Re3CuV4As4 (space group I4mm, #107) by r²SCAN → near-Fermi-level density of states (DOS, window half-width ≈ 0.4 eV) 0.536 states/eV per atom, largest normal-mode wavenumber at the simulation cell's Brillouin-zone center 346.3 cm^-1
Cd4Te3S (space group Pmm2, #25), electron transport by HSE06 + spin-orbit coupling → 600 K Seebeck coefficient when doped to 1e+18 carriers per cubic centimeter -310 μV/K, 600 K Seebeck coefficient when doped to 1e+19 carriers per cubic centimeter -137 μV/K, 600 K Seebeck coefficient when doped to 1e+20 carriers per cubic centimeter -43 μV/K
SnCaS2 (space group P21/m, #11), neutral S vacancy defect, μ_S at the S-rich limit by HSE06+D3 → formation enthalpy 2.72 eV
RhIrY2 (space group Fm-3m, #225) by HSE06 → near-Fermi-level density of states (DOS, window half-width ≈ 0.2 eV) 0.301 states/eV per atom, mean Fermi velocity ⟨v_F⟩ 5.556 10⁵ m/s
HfNi12Ga3 (space group P4/mmm) by r²SCAN → net spin moment 0.16 μ_B/atom
La2ZnO4 (space group Pnma) by r²SCAN → average atomic volume at 300 K 17.38 A^3/atom, density at 300 K 5.56 g cm⁻³, B_static 92 GPa
AlGaMgSe4 (space group I-4, #82) by r2SCAN and r2SCAN+rVV10 → optical dielectric constant 5.47, ionic contribution to the dielectric constant 2.65, optical refractive index 2.34, n_max − n_min 0.047, R (below E_g) 0.161, clamped-ion polarisability 25.1 Å³ per formula unit
Ba4SnTe5 (space group I4) by r2SCAN+rVV10 shifted to the HSE06 gap → calculated E_onset − E_g 0.30 eV, optical absorption edge at 10 μm⁻¹ (direct transitions only) 2.65 eV, direct absorption coefficient at 589 nm 0.00 per μm, theoretical maximum power conversion efficiency of a 0.5 μm thick solar cell from direct absorption 9.8 %
La3YO6 (space group Ia-3), N on O's site by HSE06 (remark: further charges may be stable) → zero-phonon line (ZPL) for electron capture at q = 0 2.32 eV, E_rel (e⁻ capture at q = 0) 0.97 eV, mean phonon energy E_ph for capture of an electron by the 0 charge state 47 meV, lower limit on the Huang–Rhys factor for electron capture by a center of charge 0 20.9, classical NMP barrier (e⁻ capture, initial charge state 0) 0.47 eV, luminescence peak if a centre of charge 0 captures an electron radiatively 1.35 eV
K3Tl3ZnF8 (space group R-3m) by r2SCAN shifted to the HSE06 gap → RI (long-wavelength limit) 1.67, optical dielectric constant 2.80, real part of the complex refractive index at 589 nm 1.71, long-wavelength Δn 0.027, double refraction for 589 nm light 0.040, Abbe value 24
MnLiO4 (space group Cmcm, #63) by r²SCAN → RMS atomic displacement (O, a axis, 298 K) 0.120 Å, rms vibrational amplitude of O in the b direction at 298 K 0.128 Å, rms vibrational amplitude of oxygen in the c direction at 298 K 0.134 Å
Cu4CoNb (space group F-43m, #216) by r²SCAN (remark: doubtful: a missing or small moment may come from starting with too little spin, or none) → B_0 196 GPa
α-PbO2-type ZnF2 by r²SCAN → heat of formation -2.59 eV atom⁻¹; vs lab value: ZnF2 (P42/mnm): formation enthalpy -764.4 kJ/mol, or -2.641 eV/atom (298 K, fluorine bomb calorimetry)
CdSrBaF6 (space group Imm2, #44) by PBEsol → mean atomic volume 16.0 A^3/atom
FeMn2C (space group P21/c, #14) by r²SCAN → number of 3d electrons per manganese atom in filled states 5.6, occupied Mn 3d band center relative to the Fermi level -2.98 eV, number of 3d electrons per iron atom in filled states 6.7, occupied Fe 3d band center relative to the Fermi level -2.54 eV, number of 2p electrons per carbon atom in filled states 3.6, occupied C 2p band center relative to the Fermi level -5.15 eV
Ca2BiSbO6 (space group R3) by PBEsol → B_0 122 GPa
Al5N2As3 (space group Cm, #8) by r2SCAN+D3(BJ)+SOC (remark: doubtful: it includes the strain energy of another functional's geometry) → heat of formation -0.76 eV atom⁻¹
HfGeO4 (space group Cmmm, #65), ε_biax = +2% in the (001) plane by r²SCAN → mean atomic volume 11.2 A^3/atom; vs lab value: unstrained HfGeO4 (I41/a): volume 10.34 Å³/atom (diffraction)
cubic BaMoO3(110) on tetragonal Nb3Si2(110) by r2SCAN+rVV10 → work of separation 2.46 J/m2, minimum atom–atom distance between film and substrate 1.67 Å, contact potential across the interface -1.02 eV
VPt2Zn (space group P4/mmm) by r²SCAN → B_0 205 GPa
MgCeNi2P2 (space group P-3m1) by r²SCAN → near-Fermi-level density of states (DOS, window half-width ≈ 0.2 eV) 0.539 states/eV per atom, G_H 52.33 GPa, E_VRH 134.4 GPa, second-order elastic constant C11 252.5 GPa, second-order elastic constant C12 105.8 GPa, second-order elastic constant C13 73.52 GPa
AlB2-type HfB2 (space group P6/mmm) by r²SCAN (remark: metallic, and in good metals electrons carry most of the heat) → electronic contribution to the thermal conductivity at 300 K (Wiedemann–Franz law) 140 W m⁻¹ K⁻¹, bulk/shear modulus ratio 1.02, v_l 7.27 km s⁻¹, transverse wave speed c_T 4.74 km s⁻¹, Debye sound velocity v_D 5.20 km s⁻¹, Θ_D 721 K, minimum lattice thermal conductivity 2.0 W m⁻¹ K⁻¹; vs lab value: Debye temperature 499 K (calorimetric, low-temperature heat capacity)
AlSr (space group R-3m, #166) by r2SCAN+rVV10 → ρ × λ (worst axis) 83.6 ×10⁻¹⁶ Ω m²
double perovskite NbLa2LiO6, +4.5% [001]/[010] shear strain by PET-OMAD-S+D3(BJ) (machine-learned potential) → softest optical mode frequency at q = 0 (negative if unstable) 75.51 cm^-1